DFT results

- calcium gold arsenide (Ca6Au5As) (Immm, orthorhombic): r²SCAN E_f -0.91 eV per atom
- Hf3TiO8 (R-3m): AM05 (remark: doubtful: it includes the strain energy of another functional's geometry) E_f -3.37 eV per atom
- calcium peroxide (CaO2) (C2/c, monoclinic): r²SCAN E_f -2.16 eV per atom [measured: CaO2 (I4/mmm): formation enthalpy = -157.5 kcal/mol]
- osmium tungsten oxide (OsW7O24) (P1, triclinic): HSE06 E_f -1.94 eV per atom
- Be8BC2N (P4/mmm, tetragonal): r²SCAN E_f -0.30 eV per atom
- lithium lead iridium bromide (Li2PbIrBr8) (P2/m, monoclinic): r2SCAN+rVV10 E_f -0.93 eV per atom
- hafnium zirconium tungsten nitride (HfZr4WN6) (P3m1, trigonal): PBEsol E_f -1.56 eV per atom
- Ca2PbTeO6 (R3, rhombohedral): r²SCAN E_f -2.10 eV per atom
- Cd7S2Se2Te3 (C2/m): HSE06 E_f -0.50 eV per atom
- Cu7In (Fm-3m): r²SCAN E_f 0.04 eV per atom
- In3PTe3 (R3m), no spin: r²SCAN E_f -0.40 eV per atom
- diplatinum silicide (Pt2Si) (Immm, orthorhombic): PBEsol E_f -0.50 eV per atom [measured: Pt2Si (I4/mmm): formation enthalpy = -190 kJ/mol (298.15 K, calorimetry)]